DFT results

PET-OMAD-S (machine-learned potential) gives β-NbNO a lowest ω_opt(Γ) (< 0 if imaginary) of 167.3 cm-1, an isotropically averaged linear thermal expansion coefficient (TEC) at 300 K of 4.957 ×10⁻⁶ K⁻¹, an overall Grueneisen parameter (T = 300 K) of 1.345, a constant-pressure heat capacity (Cp) at 300 K of 54.15 J/(mol K) and a S at 298.15 K of 45.21 J/(mol K). r2SCAN gives Pd₂PtAg₂Au₂ (C2/m) an energy above the ground-state hull of 39 meV atom⁻¹, an E_coh of 3.85 eV per atom, a total DOS at the Fermi energy of 0.44 per eV per atom, a γ_band of 7.28 mJ/(mol K²), a density ρ of 14.82 g cm⁻³ and a ΔEf with SOC of -0.069 eV per atom. PBEsol+DMFT gives TiCu2Ga (P4/mmm) a linear specific heat coefficient γ of 11.948 mJ/(mol K²). r2SCAN predicts that BaRhAs2 (Fmm2) has an energy above the ground-state hull of 62 meV atom⁻¹, an E_coh of 4.22 eV per atom, a total DOS at the Fermi energy of 0.55 per eV per atom, a γ_band of 5.12 mJ/(mol K²) and a density ρ of 6.66 g cm⁻³. r2SCAN gives CaZn2Si2O7·H2O (Aea2) a constant-volume heat capacity at 50 K of 36 J/(mol K), a constant-volume heat capacity at 100 K of 100 J/(mol K), a constant-volume heat capacity at 200 K of 188 J/(mol K), a constant-volume heat capacity at 298 K of 242 J/(mol K), a constant-volume heat capacity at 600 K of 314 J/(mol K) and a constant-volume heat capacity at 1000 K of 342 J/(mol K). r2SCAN gives Sc2Zn3Ga4 (Cmce) an energy above the ground-state hull of 72 meV atom⁻¹, an E_coh of 3.03 eV per atom, a total DOS at the Fermi energy of 0.35 per eV per atom, a γ_band of 7.38 mJ/(mol K²) and a density ρ of 6.23 g cm⁻³. r2SCAN gives Nb₅Si₃ (pentaniobium trisilicide) (I4/mcm) a lattice vibrational entropy at 50 K of 7.2 J/(mol K), a lattice vibrational entropy at 100 K of 43.2 J/(mol K), a lattice vibrational entropy at 200 K of 125.6 J/(mol K), a lattice vibrational entropy at 298 K of 190.4 J/(mol K), a lattice vibrational entropy at 600 K of 320.0 J/(mol K) and a lattice vibrational entropy at 1000 K of 420.0 J/(mol K). PET-MAD, harmonic, on a structure that the potential relaxed and DFT didn't predicts that Mg2Ti3 (P4/nmm) has an upper-to-lower edge frequency ratio of the lowest phonon band gap (machine-learning potential, 1 if no gap) of 1, a zero-point energy from a machine-learned potential of 37.3 meV atom⁻¹ and a S_vib (298 K, MLIP) of 140.5 J/(mol K). r2SCAN predicts that Cu4S3Cl (Pmn21) has an energy above the ground-state hull of 10 meV atom⁻¹, an E_coh of 3.59 eV per atom, a total DOS at the Fermi energy of 0.65 per eV per atom, a γ_band of 12.24 mJ/(mol K²) and a density ρ of 4.45 g cm⁻³. PBEsol+DMFT at 600 K with a fixed double counting gives HfVW (Cmcm) (double counting: fixed, bands: pbesol, kelvin: 600) a DMFT magnetic-ion character of the band-edge states (lesser of the two edge values, 0 if there is no gap or a broad band defines it) of 0.00 % and an electronic heat capacity coefficient by DMFT of 8.82 mJ/(mol K²). r2SCAN gives Ta₃Pd (Cmmm) a lowest ω_opt(Γ) (< 0 if imaginary) of 59.77 cm-1, an isotropically averaged linear thermal expansion coefficient (TEC) at 300 K of 7.412 ×10⁻⁶ K⁻¹, an overall Grueneisen parameter (T = 300 K) of 1.937, a constant-pressure heat capacity (Cp) at 300 K of 100.20 J/(mol K) and a S at 298.15 K of 157.48 J/(mol K). PBEsol+DMFT predicts that Sr2RhCdN (P4/mmm) has a linear specific heat coefficient γ of 4.570 mJ/(mol K²). PBEsol+DMFT predicts that HfRu₂Sb₂ (I4/mmm) has a linear specific heat coefficient γ of 5.870 mJ/(mol K²). r2SCAN gives Mg₂MnN₂ (C2/m) a constant-volume heat capacity at 50 K of 8.0 J/(mol K), a constant-volume heat capacity at 100 K of 32.0 J/(mol K), a constant-volume heat capacity at 200 K of 73.0 J/(mol K), a constant-volume heat capacity at 298 K of 94.5 J/(mol K), a constant-volume heat capacity at 600 K of 115.5 J/(mol K) and a constant-volume heat capacity at 1000 K of 121.5 J/(mol K). PBEsol+DMFT predicts that TaCo₂P₂ (P3̄m1) (same cell size and shape as ZrCo₂P₂) has a linear specific heat coefficient γ of 8.055 mJ/(mol K²). PBEsol+DMFT predicts that Nb₂C (niobium subcarbide) (P3̄m1) ((112̄0) biaxial strain, ε = +1%) has a linear specific heat coefficient γ of 2.763 mJ/(mol K²). As measured, unstrained Nb2C (orthorhombic) has a Sommerfeld coefficient of 0.84 mJ/(mol K²) (low-temperature specific heat). r2SCAN gives Ti₄Fe₂O (Fd3̄m) an energy above the ground-state hull of 25 meV atom⁻¹, an E_coh of 5.37 eV per atom, a total DOS at the Fermi energy of 0.39 per eV per atom, a γ_band of 6.44 mJ/(mol K²) and a density ρ of 5.85 g cm⁻³. PBEsol+DMFT predicts that Ti₂Cl₃Br₃ (Amm2) has a linear specific heat coefficient γ of 34.384 mJ/(mol K²). r2SCAN predicts that Al₄P₂AsSb (I4̄) has a lowest ω_opt(Γ) (< 0 if imaginary) of 103.9 cm-1, an isotropically averaged linear thermal expansion coefficient (TEC) at 300 K of 3.758 ×10⁻⁶ K⁻¹, an overall Grueneisen parameter (T = 300 K) of 0.560, a constant-pressure heat capacity (Cp) at 300 K of 172.08 J/(mol K) and a S at 298.15 K of 197.28 J/(mol K). r2SCAN+rVV10 predicts that BaPd₂Sb (Pmmn) has an energy above the ground-state hull of 11 meV atom⁻¹, an E_coh of 4.30 eV per atom, a total DOS at the Fermi energy of 0.43 per eV per atom, a γ_band of 4.08 mJ/(mol K²), a density ρ of 7.76 g cm⁻³ and a ΔEf with SOC of -0.820 eV per atom. r2SCAN predicts that Mg5Au6 (Immm) has an energy above the ground-state hull of 58 meV atom⁻¹, an E_coh of 3.16 eV per atom, a total DOS at the Fermi energy of 0.27 per eV per atom, a γ_band of 7.0 mJ/(mol K²), a density ρ of 10.87 g cm⁻³ and a ΔEf with SOC of -0.519 eV per atom. r2SCAN gives La5PdAg2 (Pbam) an energy above the ground-state hull of 49 meV atom⁻¹, an E_coh of 4.00 eV per atom, a total DOS at the Fermi energy of 1.10 per eV per atom, a γ_band of 20.64 mJ/(mol K²) and a density ρ of 7.09 g cm⁻³. PBEsol with spin–orbit coupling gives L12 Ni₃Sn (Pm3̄m) an electron–phonon mass-enhancement parameter λ of 0.11, a percentage of the electron-phonon coupling constant λ from the three lowest branches of 50 %, a superconducting critical temperature Tc of 0.00 K, an anisotropic superconducting transition temperature of 0.00 K, a Sommerfeld constant γ including the electron-phonon factor (1 + λ) of 8.1 mJ/(K² mol of formula units) and a sum of the spin-up and spin-down DOS at the Fermi energy of 0.78 per eV per atom. Experimentally, Ni3Sn (P63/mmc) has a Sommerfeld coefficient of 9 mJ/(mol K²) (from the heat capacity, on a polycrystal). r2SCAN predicts that Ga5As4Sb (I-4m2) has an isotropically averaged linear thermal expansion coefficient (TEC) at 300 K of 5.927 ×10⁻⁶ K⁻¹, an overall Grueneisen parameter (T = 300 K) of 0.745, a constant-pressure heat capacity (Cp) at 300 K of 234.1 J/(mol K) and a S at 298.15 K of 340.2 J/(mol K).